Computed values

With DFT (r2SCAN), we obtain for monoclinic CdHg₂ZnS₄ (space group Cm) an average distance between S and its 4 nearest neighbours of 2.505 Å.
Calculations on Zr4Rh7Ga6 (space group Im-3m) with DFT (r2SCAN) (remark: metallic, and in good metals electrons carry most of the heat) yield a ratio of bulk to shear moduli (K/G) of 2.37, a longitudinal sound velocity vL of 5.44 km s⁻¹, a transverse wave speed cT of 2.83 km s⁻¹, a Debye sound velocity vD of 3.17 km s⁻¹, a Debye characteristic temperature of 374 K and a glass limit of κ_lat of 0.97 W/(m K).
With DFT (r2SCAN), we obtain for tetragonal Ti₃NbNi₁₂ (space group P4/mmm) a density of states at the Fermi energy of 0.69 per eV per atom.
Calculations on rhombohedral Zr₃ON (space group R3̄) with DFT (r2SCAN) yield an E_form of -1.95 eV/atom.
With r2SCAN+rVV10, we obtain for orthorhombic Cs₂MgZnP₂ (space group Ibam) a density-of-states mass md* for holes of 2.9 m_0, a 300 K effective density of valence-band states NV of 1.2e+20 cm⁻³ and a ΔE(VB1–VB2) of 0.00 eV.
With r2SCAN + spin-orbit coupling, we obtain for hole-type charge carriers in γ-PdCl₂ (remark: The undoped crystal's own electrons and holes change the coefficient by 10 μV/K or more up to 10¹⁸ per cm³ at 600 K and up to 10¹⁹ at 900 K, and the second set's often at heavier doping and lower temperature too. Those values, of which some even have their sign reversed, hang on the gap, and on giving electrons and holes the same relaxation time. r2SCAN usually makes a gap too narrow. HSE06 gives these bands a gap of 2.08 eV) an absolute Seebeck coefficient S(T = 900 K) at doping level N = 1e+18 cm⁻³ of -186 μV K⁻¹, an absolute Seebeck coefficient S(T = 900 K) at doping level N = 1e+19 cm⁻³ of 398 μV K⁻¹, an absolute Seebeck coefficient S(T = 900 K) at doping level N = 1e+20 cm⁻³ of 381 μV K⁻¹ and an absolute Seebeck coefficient S(T = 900 K) at doping level N = 1e+21 cm⁻³ of 205 μV K⁻¹.
Calculations on tetragonal Mn₂IrRh₂PtAl₂ (space group P4̄m2) with hybrid DFT (HSE06) yield a calculated band gap of 0.00 eV.
With PBE0, we obtain for C15 HfZn2 (space group Fd-3m) a Debye characteristic temperature of 359 K. In experiments on HfZn2 (Fd-3m), the Debye temperature is 289 K (calorimetric, low-temperature thermal measurement).
Calculations on monoclinic Cr₂TiTe₄ (space group Cm) with hybrid DFT (HSE06) yield a calculated band gap in one spin channel of 1.09 eV.
Calculations on monoclinic Li₄CoIrO₆ (space group C2) with r2SCAN+U yield a number of electrons in occupied 3d states per Co atom of 7.2, a normalized first moment of the occupied Co 3d projected density of states about the VBM of -3.00 eV, a number of electrons in occupied 5d states per Ir atom of 6.4, a normalized first moment of the occupied Ir 5d projected density of states about the VBM of -4.62 eV, a number of electrons in occupied 2p states per O atom of 5.1 and a normalized first moment of the occupied O 2p projected density of states about the VBM of -3.95 eV.
With DFT (r2SCAN), we obtain for cubic Mn₇Fe (space group Fm3̄m) an E_form of 0.06 eV/atom.
With r2SCAN with HSE06 band edges, we obtain for the MgPd/6H-SiC (0001) metal-semiconductor junction (remark: this method failed its lab check) an electron barrier height of 1.32 eV and a hole barrier height of 1.59 eV.
Calculations on monoclinic HfTi₃Si₄ (space group Pm) with DFT (r2SCAN) yield an atomic volume of 15.3 A^3/atom.
With r2SCAN+rVV10, we obtain for trigonal TlCaBiI₆ (space group P312) an energy above the convex hull of 32 meV atom⁻¹, an energy of cohesion of 2.74 eV/atom, a ρ_calc of 5.06 g cm⁻³ and a SOC-corrected formation energy of -0.915 eV/atom.
Calculations on Cl incorporated on the O sublattice in tetragonal Ta₉VO₂₅ (space group I4̄) (8g (0.06, 0.43, 0.49)) with r2SCAN with HSE06 band edges yield a luminescence band width at 300 K for capture of a hole by the defect with charge 0 of 0.72 eV.
With r2SCAN+rVV10, we obtain for a-Se₈₄As₁₁Ge₅ (remark: a learned potential made the glass) an average Born effective charge of As of 1.71 e, an average Born effective charge of Ge of 2.43 e and an average Born effective charge of Se of -0.36 e.
With DFT (r2SCAN), we obtain for cubic CaPdAgIn (space group F4̄3m) an orbital-resolved DOS at EF for Ca 3d (eV⁻¹ per Ca atom) of 0.34, an orbital-resolved DOS at EF for Pd 4d (eV⁻¹ per Pd atom) of 0.21, an orbital-resolved DOS at EF for Ag 4d (eV⁻¹ per Ag atom) of 0.047, an orbital-resolved DOS at EF for In 5s (eV⁻¹ per In atom) of 0.066 and an orbital-resolved DOS at EF for In 5p (eV⁻¹ per In atom) of 0.70.
With DFT (r2SCAN), we obtain for Cu2MnInS4 (space group I-42m) a CIE L* of 50, a CIELAB a* (+ red, − green) of -2, a CIELAB b* of -12 and a chroma C* of 13.
With DFT (r2SCAN), we obtain for triclinic La₆SnO₁₂ (space group P1̄) a number of electrons in occupied 5p states per Sn atom of 0.9, a centroid of the occupied Sn 5p PDOS (EF = 0) of -3.08 eV, a number of electrons in occupied 2p states per O atom of 4.8 and a centroid of the occupied O 2p PDOS (EF = 0) of -1.33 eV.
With r2SCAN+rVV10, we obtain for triclinic C₁₁H₁₃CrNO₅S (space group P1̄) a magnitude of CQ(Cr) of 22.8 MHz, a maximum chromium nuclear quadrupole resonance (NQR) frequency of 11.7 MHz, a Vzz(S) of -20.3 ×10²¹ V/m², an EFG asymmetry parameter η at the S site of 0.76, a magnitude of CQ(S) of 34.1 MHz and a maximum sulfur nuclear quadrupole resonance (NQR) frequency of 18.6 MHz.
With HISS, we obtain for a (010)-oriented surface of orthorhombic Pd₄Ni₂Ge₂Si (space group Amm2) (16.3 Å thin film) (remark: doubtful: it includes the strain energy of another functional's geometry) a γ_surf of 1.75 J/m².
Calculations on a-Al₀.₅₃Si₀.₃₉B₀.₀₈O₀.₉₆N₀.₄₉ with r2SCAN+rVV10 (remark: a learned potential made the glass) yield an isochoric specific heat capacity from harmonic phonons at 500 K of 1.00 J/g·K and an isochoric specific heat capacity from harmonic phonons at 600 K of 1.07 J/g·K.
With DFT (PBEsol), we obtain for tetragonal ZrIrGa₅ (space group P4/mmm) ((001)-plane biaxial strain: -1%) a N(E) within ~0.2 eV of EF of 0.359 states/eV per atom and a mean in-plane stress (negative in compression) of -1.959 GPa.
Calculations on Mg3CdO4 (space group Cmmm) with DFT (r2SCAN) yield a frequency of the highest phonon mode of 660 cm^-1, a highest Γ-point LO phonon wavenumber of 660 cm^-1, an average phonon wavenumber of 338 cm^-1, a Debye characteristic temperature from the first moment of the phonon spectrum of 648 K, a largest phonon DOS gap of 0 cm^-1 and a zero-point vibrational energy of 62.8 meV atom⁻¹.